Within r2SCAN+rVV10, SmAgUO5 (space group P21/c) (remark: 4f levels left out) is found to have a calculated band gap of 1.54 eV.
Within HSE06+D3(BJ), PtTe (space group R3̄m) (-0.8% (0001) biaxial strain) is found to have a calculated band gap of 0.00 eV. In experiments on unstrained PtTe (R-3m), the band gap is 0 eV (a metal, no gap).
Cu5Au2Zn2 (space group C2) was studied in r²SCAN, where its calculated band gap equals 0.00 eV.
Within HSE, K₂SmBiSe₄ (space group P2/m) (remark: 4f levels left out) is found to have a calculated band gap of 2.51 eV.
Bi₃InO₆ (space group R3̄) was studied in HSE, where its calculated band gap equals 3.31 eV.
hexagonal tricobalt nitride (-1.5% (112̄0) biaxial strain) was studied in PBEsol+DMFT, where its calculated band gap equals 0.00 eV.
Within HSE, CrPt₂Ag (space group P4/mmm) is found to have a calculated band gap of 0.00 eV.
NaLa₂BiSeS (space group R3m) was studied in HSE, where its calculated band gap equals 1.02 eV.